DFT results

| Formula | Space group | System | Theory | Remark | Result | measured |
|---|---|---|---|---|---|---|
| trigonal PbCd2F6 | P-31m | - | r²SCAN+rVV10 | - | density 6.14 g/cm³; energy above competing phases 85 meV/atom; cohesive energy 3.70 eV/atom | - |
| monoclinic YMoBO6 | P2_1 | - | r²SCAN+rVV10 | - | density 4.66 g/cm³; cohesive energy 6.57 eV/atom | - |
| Ga4SbP3 | P-43m | - | r²SCAN+D4 | - | theoretical band gap 0.75 eV | - |
| H2CdGeO4 | Pm | -1% biaxial strain in the (001) plane | PBE+D3(BJ) | - | hole mass (harmonic mean over directions) 1.490 m_e | - |
| monoclinic Li6NiZn2Si3 | Cc | - | r²SCAN | - | theoretical band gap 0.00 eV | - |
| tetragonal Ti5GaSb2 | I4/mcm | - | a learned potential, quasi-harmonic to first order, on a structure that the potential relaxed and DFT didn't | - | mean linear thermal expansion at 300 K by a learned potential 9.8 10⁻⁶/K; mean linear thermal expansion from 300 to 1000 K by a learned potential 10.3 10⁻⁶/K; mean Grüneisen parameter at 300 K by a learned potential 1.61; thermal pressure coefficient at 300 K by a learned potential 3.51 MPa/K; thermal expansion along a at 300 K by a learned potential 7.6 10⁻⁶/K; thermal expansion along b at 300 K by a learned potential 7.6 10⁻⁶/K | - |
| rock-salt SnSe | Fm-3m | - | r²SCAN+rVV10 | - | density 6.12 g/cm³; energy above competing phases 42 meV/atom; cohesive energy 3.52 eV/atom; states at Fermi level 0.01 per eV per atom | SnSe (Pnma): density 6.18 g/cm³ (theoretical (fully dense) density), cohesive energy 619 kJ/mol (heats of formation) |
| cubic ordered Ba0.5Ca0.5RhH3 | Fm-3m | - | r²SCAN | - | resistivity at 300 K of a square wire 8 nm wide in r2SCAN 9.6 μΩ cm | - |
| monoclinic RuOCl2F | C2/m | - | r²SCAN+rVV10 | - | density 3.74 g/cm³; energy above competing phases 19 meV/atom; cohesive energy 3.72 eV/atom | - |
| zinc-blende AlAs | F-43m | +1% biaxial strain in the (111) plane | GFN1-xTB (tight binding) | - | volume 22.0 Å³/atom | unstrained AlAs (F-43m): volume 22.67 Å³/atom (diffraction) |
| tetragonal MoO3 | P4/nmm | - | GGA-PBE | - | energy of formation -1.93 eV/atom | MoO3 (molybdite, Pnma): formation enthalpy -745.2 kJ/mol (298 K) |
| MgTlBiH | P4/nmm | - | PBEsol with the coupling to phonons | - | Sommerfeld coefficient γ 4.90 mJ/(mol K²) | - |
| monoclinic Li2CoFe3O8 | P2/c | - | r²SCAN | - | largest atomic moment 3.82 μB; magnetisation 0.08 T; lead of parallel spins over the best other order -78.3 meV per magnetic atom | - |
| rhombohedral Ca2N | R-3m | at 2 gigapascals | LDA | - | density of states within about 0.2 eV of the Fermi level 0.309 states/eV per atom; mean Fermi velocity 4.387 10⁵ m/s | - |
| orthorhombic NaLiSi3O7 | C222_1 | gap: HSE06, wavelength: 589, thickness: 500 | an independent-particle absorption spectrum (r²SCAN, shifted to HSE06's gap) | - | theoretical height of the onset of absorption above the band gap 0.82 eV; refractive index at 589 nm 1.53; birefringence at 589 nm 0.003 | - |
| hexagonal NiO | P6_3/mmc | transition: Néel | r²SCAN+U fit to orders, Monte Carlo | - | Néel temperature by the fit to orders 306 K | NiO (Fm-3m): Néel temperature 520 K (bulk) |
| tetragonal Y2PoO2 | I4/mmm | - | DD-r²SCANH with spin-orbit coupling | - | excess of the least direct gap over the band gap by DD-r2SCANH 0.71 eV | - |
| hexagonal Cs2Po | P-62m | - | HSE06 | - | theoretical least direct gap 1.88 eV | - |
| La4CuCd3 | P4/mmm | - | r²SCAN | - | theoretical band gap 0.00 eV | - |
| trigonal ordered Sc0.25Al0.75N | P3m1 | - | r²SCAN | - | theoretical band gap 3.38 eV | - |
| trigonal Ag2NiO2 | P-31m | - | r²SCAN | - | net moment 0.00 μB/atom | - |
| tetragonal ordered ZnS0.5Te0.5 | P-4m2 | (001) in-plane biaxial strain of +3.6% | GGA-PBE | - | mean electron mass 0.12 m_e | - |
| Ga8P5As3 | Pm | - | r²SCAN | - | theoretical smallest direct gap 1.247 eV | - |
| rock-salt ZrC | - | at 6 gigapascals | r²SCAN | - | volume 12.8 Å³/atom | ZrC (Fm-3m) at ambient pressure: volume 12.98 Å³/atom (298 K, diffraction) |
| trigonal Pd2AuSbSn | P3m1 | - | PET-MAD-S 1.6 (machine-learned potential) | - | elastic constant C11 139.6 GPa; elastic constant C12 103.7 GPa; elastic constant C13 77.07 GPa; elastic constant C33 179.8 GPa; elastic constant C44 -3.58 GPa | - |
| rhombohedral BiScAl2N4 | R-3m | - | GGA-PBEsol | doubtful | density of states within about 0.2 eV of the Fermi level 0.054 states/eV per atom | - |
| cubic ScMgRhPb | F-43m | - | HSE06 | - | theoretical least direct gap 0.78 eV | - |
| monoclinic BiSb3S3Te3 | Cm | 2D sheet, 1L nanosheet | PET-MAD-S 1.6+D3(BJ) (machine-learned potential) | - | cleavage energy 0.34 J/m2 | - |
| monoclinic LiAl(CN2)2 | C2/c | - | r²SCAN | - | net moment 0.00 μB/atom | - |
| orthorhombic AgHgGaSe3 | C222_1 | - | r²SCAN | - | net moment 0.00 μB/atom | - |
| cubic CaYCdTl | F-43m | - | r²SCAN | - | phonon-limited resistivity at 300 K along the best direction in r2SCAN 17.89 μΩ cm; ratio of the highest to the lowest resistivity by direction in r2SCAN 1; phonon-limited resistivity at 77 K by Ziman's formula in r2SCAN 3.71 μΩ cm; rise of the phonon-limited resistivity with temperature at 300 K in r2SCAN 0.345 % per K; Drude lifetime of the electrons at 300 K in r2SCAN 15.9 fs; plasma energy in r2SCAN 4.15 eV | - |
| tetragonal Mn2UO6 | P4_2/mnm | - | r²SCAN+U | - | density 6.67 g/cm³; energy above competing phases -6 meV/atom | - |